{"formula": "Tb2CuGe4O12", "sg": "P-1", "xc": "HSE06", "remark": "4f levels left out", "calculated E_gap [eV]": 4.43}
{"formula": "CdZnSnSe4", "sg": "I-4", "case": "biaxial ε∥ = +1%, (001) plane", "xc": "r2SCAN", "a-axis lattice constant [angstrom]": 5.900, "lattice parameter c [angstrom]": 11.15, "density [g/cc]": 5.240, "average nearest-neighbor distance [angstrom]": 2.511, "shortest bond length from Zn to its first coordination sphere [angstrom]": 2.470, "largest Zn–ligand distance in the first coordination shell [angstrom]": 2.470}
{"formula": "KVN2", "sg": "I-42d", "xc": "r²SCAN+rVV10", "V/N [Å3/atom]": 15.7}
{"formula": "CdZn4Se2Te3", "sg": "R3m", "xc": "PBEsol+U", "calculated E_gap [eV]": 0.77}
{"formula": "Zr3GaN", "sg": "Cmcm", "xc": "r2SCAN", "absorptive part ε2 of the interband dielectric function averaged from 800 to 2500 nm": 21}
{"formula": "CuPt-ordered In2PAs", "xc": "HSE06", "calculated E_gap [eV]": 0.56}
{"formula": "NiB", "sg": "P63/mmc", "xc": "PET-OMat-S (machine-learned potential)", "V/N [Å3/atom]": 8.5, "lab value": "NiB (Cmcm): volume = 8.02 Å³/atom (diffraction)"}
{"formula": "HfZr2Rh2PdAl3", "sg": "Amm2", "xc": "r2SCAN", "ratio of absorption cross-section to particle volume for a small sphere suspended in water at wavelengths of 400 to 700 nm [μm²/μm³]": 13, "ratio of absorption cross-section to particle volume for a small sphere suspended in water at wavelengths of 700 to 1350 nm [μm²/μm³]": 4.1}
{"formula": "Zn2Ni9O13", "sg": "C2/m", "xc": "r²SCAN+U", "logarithmic volume derivative of the magnetic moment": 0.29, "bulk modulus B [GPa]": 192}
{"formula": "MgHgSn2As4", "sg": "I-4", "xc": "r²SCAN + spin-orbit coupling", "remark": "The undoped crystal's own electrons and holes change the coefficient by 10 μV/K or more up to 10¹⁸ per cm³ at 300 K, up to 10¹⁹ at 600 K and up to 10²⁰ at 900 K, and the second set's often at heavier doping and lower temperature too. Those values, of which some even have their sign reversed, hang on the gap, and on giving electrons and holes the same relaxation time. r2SCAN usually makes a gap too narrow. HSE06 gives these bands a gap of 0.41 eV", "Seebeck coefficient at zero doping and 300 K with 1/τ(E) ∝ DOS(E) [μV/K]": -123, "Seebeck coefficient at zero doping and 600 K with 1/τ(E) ∝ DOS(E) [μV/K]": -57, "Seebeck coefficient at zero doping and 900 K with 1/τ(E) ∝ DOS(E) [μV/K]": -41}
{"formula": "GdNiSb2", "sg": "P4/nmm", "xc": "r2SCAN", "mean atoms-in-molecules (AIM) charge on Gd [e]": 1.56, "mean atoms-in-molecules (AIM) charge on Ni [e]": -0.37, "mean atoms-in-molecules (AIM) charge on Sb [e]": -0.60}
{"formula": "RbNiRhS3", "sg": "P21/m", "xc": "HSE06", "calculated E_gap [eV]": 1.74}
{"formula": "CaAg3Ga2", "sg": "Cmmm", "xc": "PET-MAD-S 1.6 (machine-learned potential)", "V/N [Å3/atom]": 19.4}
{"formula": "TiSn2O6", "sg": "P42/mnm", "case": "(1 0 1)-oriented surface, terminated by half a plane of Ti, with O beneath", "xc": "r2SCAN", "average surface stress (fxx + fyy)/2 (positive in tension) [N/m]": -0.4}
{"formula": "CaMg2AsP", "sg": "P3m1", "case": "1 + 1 superlattice", "xc": "PBEsol", "electron effective mass m* [m₀]": 0.38}
{"formula": "monolayer MoTe2 on Ag(100)", "xc": "r²SCAN+rVV10", "unrelaxed interfacial cleavage energy [J m-2]": 0.768, "out-of-plane spacing between the 2D layer and the electrode [angstrom]": 2.80, "WF of the contact [eV]": 4.36}